Simulation summary

cubic YIr3B (Pm-3m) was studied in DFT (r2SCAN), where its ωp equals 4.02 eV, its rms Fermi velocity ⟨v_F²⟩^(1/2) equals 4.45 ×10⁵ m/s and its resistivity–mean free path product (ρλ) equals 13.9 ×10⁻¹⁶ Ω m².

Within DFT (r2SCAN), orthorhombic ZrVNb2N4 (Pmm2) is found to have a ρ_calc of 7.584 g/cc, an average distance from each atom to its closest neighbor of 2.172 Å, a lattice parameter a of 2.977 Å, a lattice constant b of 5.469 Å, a lattice constant c of 5.164 Å and a mean distance d_avg of the 6 nearest atoms from the V site of 2.158 Å.

Nb substituting for Mo in Mo2GaC MAX phase (P63/mmc) (1 in 16) was studied in DFT (r2SCAN), where its lattice parameter a equals 3.067 Å, its lattice constant c equals 13.06 Å, its ⟨d⟩ from the doped site to its 3 NNs equals 2.156 Å and its atomic volume change ΔΩ/Ω0 equals 0.514 %.

Within hybrid DFT (HSE06), the (0001) face of trigonal GeAs4Se7 (P-3m1) (Se termination above As, Se and Ge, from the bulk band edges) is found to have a valence band maximum below the vacuum level of 5.27 eV.

InHf3F15 (R-3c) (at 600 K) was studied in DFT (r2SCAN), where its a-axis lattice thermal conductivity equals 1.6 W/m·K, its phonon thermal conductivity along b equals 1.6 W/m·K and its lattice part of the thermal conductivity along c equals 2.1 W/m·K.

A slab model of the (010) surface of Hf2ZnSi (slab thickness of about 9 Å, indexed in the ordered cell, Zn atoms nearest the surface replaced with Hg) was studied in hybrid DFT (HSE06), where its theoretical energy band gap equals 0.00 eV.

Within r2SCAN+U+rVV10, monoclinic CoThCl6 (C2/c) is found to have a ρ_calc of 4.21 g/cc and a formation energy with respect to competing phases of 10 meV atom⁻¹.

orthorhombic Pd6Cu5Zn (Cmmm) was studied in DFT (r2SCAN), where its unscreened intraband plasma energy equals 5.73 eV, its smallest principal Drude plasma energy ħω_p equals 5.65 eV, its plasmonic quality factor −ε1/ε2 at 633 nm equals 0.40, its solar absorptance of an opaque sample equals 37 %, its visible transmittance T_vis at a film thickness of 10 nm equals 24 % and its width of the hyperbolic frequency range equals 0.00 eV.

Within r2SCAN+rVV10, SiGe(110) [F-43m] on a Bi2Te3(0001) [R-3m] substrate is found to have a work of separation of 0.615 J m-2 and a minimum distance across the interface d_min of 2.59 Å.

Sr2AgBi (P4/mmm) (started as P4/mmm (form 2)) was studied in PET-OMAD-S (machine-learned potential), where its V/N equals 31.1 Å³ per atom.

Measurements on AsS (P21/c) find a band gap of 2.4 eV (single crystal, photoconductivity threshold). Within evGW0@r2SCAN, monoclinic AsS (C2/c) is found to have a theoretical energy band gap of 2.46 eV.

Within r2SCAN+SOC, thortveitite-type Mg2As2O7 is found to have a VB spin splitting of 0.00 meV, a spin-splitting parameter α of the valence band of 0.00 eV Å, a magnitude of the conduction-band spin splitting of 0.00 meV and a spin-splitting coefficient αCB of 0.00 eV Å.